HSEsol predicts that CuIn3Sb2Te2 (P-4m2) has a volume of 31.7 Å³/atom.
B3LYP predicts that LaNbO4 (Cmc21) has a volume of 14.1 Å³/atom. As measured, LaNbO4 (C2/c) has a volume of 13.95 Å³/atom (diffraction).
DFT-r2SCAN predicts that Ta3Ru5B2 (P4/mbm) has a volume of 13.2 Å³/atom.
DFT-r2SCAN predicts that orthorhombic ordered SrSn0.5Si0.5 (Amm2, #38) has a volume of 31.4 Å³/atom.